DFT results

In2Te (space group R-3m), pressurized to 8 GPa / r²SCAN+SOC / DOS near EF (about ±0.2 eV) 0.300 states/eV per atom
Mg3Zn2In (space group P4/mmm) / r2SCAN / electric field gradient (EFG) Vzz at zinc nuclei 0.41 ×10²¹ V/m² / ηQ(Zn) 0.00 / absolute value of eQV_zz/h at the zinc nucleus 1.20 MHz / highest Zn NQR frequency 0.361 MHz / electric field gradient (EFG) Vzz at indium nuclei -1.59 ×10²¹ V/m² / ηQ(In) 0.00
FeNi4 (space group Immm) / PBEsol / mean atomic volume 11 A^3/atom
Pu(SO4)(TeO3) (space group P2_1/c) / r²SCAN+rVV10 / mean atomic volume 13 A^3/atom [experimental value: volume = 13.15 Å³/atom (100 K, diffraction)]
BaCo2GeP (space group I4mm) / MACE-MPA-0 (machine-learned potential) / elastic constant C44 46.80 GPa / Poisson's ratio (Voigt–Reuss–Hill average) 0.288 / polycrystalline longitudinal sound velocity 4.644 km s⁻¹ / transverse sound velocity vt of the polycrystalline aggregate 2.534 km s⁻¹ / Debye characteristic temperature from elastic data 313.1 K
CaCu3Ga2 (space group P6/mmm) / r2SCAN (remark: metallic, and in good metals electrons carry most of the heat) / B/G 2.06 / longitudinal elastic wave velocity (vl) 4.88 km s⁻¹ / transverse wave speed cT 2.65 km s⁻¹ / average elastic wave velocity vm 2.96 km s⁻¹ / Debye characteristic temperature 350 K / amorphous limit of the lattice thermal conductivity 0.90 W/(m K)
NH4CsF2 (space group Pnma), sulfur at the fluorine position, 4c position, (x, y, z) = (0.26, 0.25, 0.5) / r²SCAN with HSE06 band edges (remark: further charges may be stable) / transition level ε(+/3+) measured from the VBM 2.37 eV / transition level ε(+/3+) measured down from the CBM 5.35 eV / transition level ε(0/+) measured from the VBM 3.14 eV / transition level ε(0/+) measured down from the CBM 4.58 eV / transition level ε(-/0) measured from the VBM 4.33 eV / transition level ε(-/0) measured down from the CBM 3.39 eV
MgCeSn (space group I4/mmm), biaxially strained by +3% in the (100) plane / PET-OMat-S (machine-learned potential) / lowest zone-center optical phonon frequency (negative if imaginary) 56.46 cm⁻¹
MgSnAsP (space group Cc), temp. 300 K / r²SCAN+rVV10 / size of cubic forces relative to harmonic forces in per cent for classical thermal motion 18 / four-phonon scattering as a percentage of all scattering of heat-carrying phonons 9 / off-diagonal contribution to lattice thermal conductivity in percent 1
MgAs4 (space group P4_12_12), tin at the arsenic position, Wyckoff 8b, (x, y, z) = (0.07, 0.68, 0.8) / r²SCAN with HSE06 band edges / transition level ε(-/0) measured from the VBM 0.34 eV / transition level ε(-/0) measured down from the CBM 1.14 eV
nickel carbodiimide (space group Cmcm), phosphorus at the nitrogen position, 1 out of 16 / HSE12s / calculated HOMO-LUMO gap 2.395 eV / highest spin magnetic moment among all atomic sites 1.699 Bohr magnetons
AlBN2 (space group R3m) / PBEsol / average electron effective mass 0.42 m_e
K2CeYTe4 (space group P2/m) / r²SCAN+rVV10 / convex hull distance ΔE_hull 4 meV per atom / cohesive energy Ec 4.23 eV per atom / crystal density 4.67 g/cm^3 / formation energy per atom including spin-orbit coupling -1.654 eV per atom
Ag5Zn8 (space group I-43m) / r2SCAN / volume-normalized absorption cross section of a small nanosphere in water (400–700 nm) 9.0 μm²/μm³ / volume-normalized absorption cross section of a small nanosphere in water (700–1350 nm) 2.3 μm²/μm³
Ti8Si(100) slab (space group I4/mmm), 4.3-Å-thick slab / r2SCAN / vacuum work function 3.4 eV
In8P3As5 (space group P3m1), Hg substituting for In (site 3 of 8), 1 in 24 / HSE06 (remark: doubtful: it includes the strain energy of another functional's geometry) / substitution energy E_sub 1.5 eV